Calculations on Hf3TiPd2 in P4mm with r2SCAN yield a bulk modulus K of 145 GPa. Calculations on tetragonal W2Be in I4/mcm, No. 140 with PBEsol yield a bulk modulus K of 283 GPa. Calculations on hexagonal ZrNi2Cd3 in P6/mmm, No. 191 with PET-OMat-S (machine-learned potential) yield a bulk modulus K of 106 GPa. Calculations on spinel CdAl2S4 in Fd-3m with r2SCAN yield a bulk modulus K of 88 GPa. Measurements on CdAl2S4 (I-4) find a bulk modulus of 44.6 GPa (powder, high-pressure X-ray diffraction). Calculations on orthorhombic Y2CoNiGa4 in Amm2, No. 38 with r2SCAN yield a bulk modulus K of 97 GPa. With r2SCAN, we obtain for rhombohedral TiNb2MoC4 in R-3m, No. 166 a bulk modulus K of 307 GPa. Calculations on CoWN2 in P63mc with PET-OMat-S (machine-learned potential) (remark: not the ground state) yield a bulk modulus K of 251 GPa. With r2SCAN+rVV10, we obtain for trigonal Y3PTe2 in P-3m1, No. 164 a bulk modulus K of 73 GPa.